{"formula": "BiRbTe2", "sg": "R-3m", "xc": "DFT-r2SCAN", "mass per unit volume [g/cm³]": 5.82, "cohesive energy (E_coh) [eV/atom]": 2.62}
{"formula": "Sr4O5", "sg": "R-3m", "xc": "DFT-r2SCAN", "mass per unit volume [g/cm³]": 4.59, "cohesive energy (E_coh) [eV/atom]": 4.89}
{"formula": "Ni2CuZn", "sg": "I-4m2", "xc": "DFT-r2SCAN", "mass per unit volume [g/cm³]": 9.11, "formation energy ΔEcp relative to the most competing phases [meV atom⁻¹]": 50, "cohesive energy (E_coh) [eV/atom]": 3.74, "density of states at the Fermi level [per eV per atom]": 0.70}
{"formula": "zinc-blende ZnTe", "xc": "r²SCAN+rVV10", "mass per unit volume [g/cm³]": 5.70, "formation energy ΔEcp relative to the most competing phases [meV atom⁻¹]": -363, "cohesive energy (E_coh) [eV/atom]": 2.63, "experimental value": "density = 5.636 g/cm³ (zincblende), cohesive energy = 104.6 kcal/mol"}
{"formula": "SrHgSn", "sg": "P3m1", "xc": "DFT-r2SCAN", "mass per unit volume [g/cm³]": 7.32, "cohesive energy (E_coh) [eV/atom]": 2.45, "density of states at the Fermi level [per eV per atom]": 0.261}
{"formula": "BiTlHgNa", "sg": "Pmmm", "xc": "DFT-r2SCAN", "mass per unit volume [g/cm³]": 9.65, "formation energy ΔEcp relative to the most competing phases [meV atom⁻¹]": 66, "cohesive energy (E_coh) [eV/atom]": 1.62, "density of states at the Fermi level [per eV per atom]": 0.38}
{"formula": "U2AsP", "sg": "R-3m", "xc": "DFT-PBE", "mass per unit volume [g/cm³]": 10.60, "formation energy ΔEcp relative to the most competing phases [meV atom⁻¹]": -1, "cohesive energy (E_coh) [eV/atom]": 5.61, "density of states at the Fermi level [per eV per atom]": 1.81}
{"formula": "Y3Cu4Ge4", "sg": "Immm", "xc": "DFT-PBEsol", "mass per unit volume [g/cm³]": 7.19, "density of states at the Fermi level [per eV per atom]": 0.20}
{"formula": "NbI3Br", "sg": "C2/m", "xc": "r²SCAN+D4", "mass per unit volume [g/cm³]": 5.12, "formation energy ΔEcp relative to the most competing phases [meV atom⁻¹]": 4}
{"formula": "LaNaGe", "sg": "Pnma", "xc": "DFT-r2SCAN", "mass per unit volume [g/cm³]": 4.77, "cohesive energy (E_coh) [eV/atom]": 3.54, "density of states at the Fermi level [per eV per atom]": 0.03}
{"formula": "Cr4Cu3CeO12", "sg": "Im-3", "xc": "r²SCAN+U", "mass per unit volume [g/cm³]": 6.23, "formation energy ΔEcp relative to the most competing phases [meV atom⁻¹]": 1, "density of states at the Fermi level [per eV per atom]": 0.12}
{"formula": "KYb3N", "sg": "P63/mmc", "xc": "DFT-r2SCAN", "mass per unit volume [g/cm³]": 5.52, "formation energy ΔEcp relative to the most competing phases [meV atom⁻¹]": 282, "cohesive energy (E_coh) [eV/atom]": 2.72, "density of states at the Fermi level [per eV per atom]": 0.96}
{"formula": "Mg2NF", "sg": "I41/amd", "xc": "DFT-r2SCAN", "mass per unit volume [g/cm³]": 3.10, "formation energy ΔEcp relative to the most competing phases [meV atom⁻¹]": 4, "cohesive energy (E_coh) [eV/atom]": 4.29, "experimental value": "density = 3.07 g/cm³ (tetragonal, X-ray density, powder X-ray diffraction)"}
{"formula": "CdGe2S4", "sg": "I-4", "xc": "r²SCAN+rVV10", "mass per unit volume [g/cm³]": 4.02, "formation energy ΔEcp relative to the most competing phases [meV atom⁻¹]": 156, "cohesive energy (E_coh) [eV/atom]": 3.44}
{"formula": "Bi2LuO4Br", "sg": "P4/mmm", "xc": "DFT-PBEsol", "mass per unit volume [g/cm³]": 9.150, "average distance from each atom to its closest neighbor [Å]": 2.389, "unit-cell parameter a [Å]": 3.839, "c-axis length [Å]": 9.073, "average distance from the Br site to its 20 nearest neighbors [Å]": 3.626, "experimental value": "a = 3.841, c = 9.12 Å (diffraction)"}
{"formula": "NiV2Br6", "sg": "R-3", "xc": "r²SCAN+rVV10", "mass per unit volume [g/cm³]": 4.81, "formation energy ΔEcp relative to the most competing phases [meV atom⁻¹]": 0, "cohesive energy (E_coh) [eV/atom]": 3.72}